First-principles data

When Er5Si3 [P63/mcm] is calculated with r2SCAN+rVV10, the heat of formation is -0.81 eV/atom.
We ran DFT-HSE06 on Ag1 F6 Pd1 [Cc, No. 9] and found that its calculated E_gap is 2.38 eV.
When SrCaAu2Bi2 [P-3m1] is calculated with r2SCAN+rVV10, the volume-normalised absorption cross-section of a small spherical particle in water over 400–700 nm is 14 μm²/μm³ and the volume-normalised absorption cross-section of a small spherical particle in water over 700–1350 nm is 2.2 μm²/μm³.
When InGaZnO4 [R3m] (-1.5% biaxial strain in the (11-20) plane) is calculated with DFT-r2SCAN, the electron band mass is 0.23 m_0. As measured, unstrained InGaZnO4 (R-3m) has an electron mass of 0.2 m_e (Seebeck coefficient against carrier density).
We ran DFT-r2SCAN on Sc4NiPd [F-43m] and found that its Im ε_inter at ħω = 0.5 eV is 55, its Im ε_inter at ħω = 0.75 eV is 35, its Im ε_inter at ħω = 1 eV is 34, its Im ε_inter at ħω = 1.25 eV is 36, its Im ε_inter at ħω = 1.5 eV is 27 and its Im ε_inter at ħω = 2 eV is 22.
When NbMo3C4 [Fmm2] is calculated with DFT-PBEsol, the cell volume per atom is 10.4 Å^3/atom.
When a V_Ag center in Ag1 La1 O1 Te1 [P4/nmm, No. 129] is calculated with r2SCAN with HSE06 band edges, the (-/0) thermodynamic transition level above the valence band edge is 0.03 eV and the (-/0) thermodynamic transition level below the conduction band edge is 2.37 eV.
When Mo3 O12 Rh1 [P1, No. 1] is calculated with r2SCAN+U, the modulus of rigidity is 41 GPa and the Young's modulus E is 88 GPa.
We ran DFT-r2SCAN on Nb5 Zn1 [P-62m, No. 189] and found that its heat of formation is 0.21 eV/atom.
We ran DFT-r2SCAN on Ba3 In2 Mo1 O9 [Immm, No. 71] (300 K) and found that its grain-interior phonon thermal conductivity parallel to a at 100 nm grain size is 2.2 W/m·K, its b-axis κph within one 100 nm crystallite is 2.3 W/m·K and its c-axis lattice thermal conductivity of a single 100 nm grain is 1.9 W/m·K.
When K2 Li2 Se4 Th1 [C2/m, No. 12] is calculated with r2SCAN+rVV10 shifted to the HSE06 gap, the refractive index n (λ → ∞) is 2.21, the high-frequency relative permittivity is 4.87, the refractive index n (λ = 589 nm) is 2.34, the Δn(λ → ∞) is 0.086, the 589 nm birefringence is 0.107 and the νd is 12.
We ran r2SCAN+rVV10 on La2 Li1 Te4 [P21/m, No. 11] and found that its zz component of the Li electric-field-gradient tensor in its principal axis system is 0.06 ×10²¹ V/m², its lithium electric field gradient (EFG) asymmetry parameter is 0.44, its Li quadrupolar coupling constant CQ (absolute value) is 0.059 MHz and its frequency of the uppermost Li NQR line is 0.030 MHz.
When LiSr3As2H [Pnma] is calculated with DFT-r2SCAN, the energy above the hull (EAH) is 0.0 meV atom⁻¹, the E_coh is 3.33 eV/atom and the density is 4.11 g/cm^3.
We ran DFT-r2SCAN on Ag1 Ca1 Sr1 [C2/m, No. 12] and found that its spectral width of the hyperbolic regime is 0.00 eV and its mean imaginary part of the interband dielectric function from 800 to 2500 nm is 20.
When Ge3 La1 Ti1 [P63/mmc, No. 194] is calculated with r2SCAN+SOC (remark: The undoped crystal's own electrons and holes change the coefficient by 10 μV/K or more up to 10²¹ per cm³ at 300 K, up to 10²¹ at 600 K and up to 10²¹ at 900 K, and the second set's often at heavier doping and lower temperature too. Those values, of which some even have their sign reversed, hang on the overlap, and on giving electrons and holes the same relaxation time. HSE06 gives these bands no gap), the S (undoped, 300 K) is -6 μV/K, the S (undoped, 600 K) is -11 μV/K and the S (undoped, 900 K) is -14 μV/K.
When Co1 Fe1 Ge2 O6 [C2/c, No. 15] is calculated with r2SCAN+U, the me* (DOS) is 0.36 m_0, the conduction band effective density of states Nc at 300 K is 5.5e+18 per cm³, the energy separation to the next conduction band of the same spin is 0.98 eV, the effective hole mass is 16 m_0, the density of states effective mass of holes is 12 m_0 and the valence-band effective DOS at 300 K is 1e+21 per cm³.
We ran HSE06+SOC on LuHCl [R-3m] and found that its Seebeck tensor component Saa at 300 K without doping is -20 μV/K, its Seebeck tensor component Saa at 600 K without doping is -28 μV/K, its Seebeck tensor component Saa at 900 K without doping is -31 μV/K, its thermoelectric power of the undoped crystal parallel to the c axis at 300 K is -43 μV/K, its thermoelectric power of the undoped crystal parallel to the c axis at 600 K is -81 μV/K and its thermoelectric power of the undoped crystal parallel to the c axis at 900 K is -104 μV/K.
When Ag1 Au2 In2 [Pmmn, No. 59] is calculated with DFT-r2SCAN, the Im ε_inter at ħω = 3 eV is 9.3 and the Im ε_inter at ħω = 5 eV is 3.4.
We ran r2SCAN+U on Fe1 Mg2 O3 [Cm, No. 8] and found that its modulus of rigidity is 106 GPa, its Young's modulus E is 264 GPa, its Poisson ratio (ν) is 0.24, its density is 4.39 g/cm^3, its bulk modulus is 170 GPa and its Ranganathan–Ostoja-Starzewski anisotropy index is 0.04.
We ran DFT-r2SCAN on ScMgHfZr3 [P21/m] and found that its Bader volume averaged over Sc sites is 16.8 Å³, its Bader volume averaged over Mg sites is 10.5 Å³, its Bader volume averaged over Hf sites is 33.9 Å³ and its Bader volume averaged over Zr sites is 26.7 Å³.
We ran SevenNet-l3i5 (machine-learned potential) on Co1 Mo2 Ni2 Si4 [P-3m1, No. 164] and found that its wavenumber of the lowest-lying optical phonon at the Brillouin zone centre (negative if imaginary) is 57.12 cm⁻¹.
We ran DFT-PBEsol on Au1 Cu2 La3 [P4/mmm, No. 123] (remark: without LO-TO splitting) and found that its highest-frequency Γ mode without LO–TO splitting is 111 cm⁻¹.
When WP [I41md] is calculated with DFT-r2SCAN, the cell volume per atom is 14.8 Å^3/atom. Experimentally, WP (Pnma) has a volume of 14.39 Å³/atom (diffraction).
We ran r2SCAN+rVV10 on Pr7BBr12 [R-3] and found that its heat of formation is -1.84 eV/atom.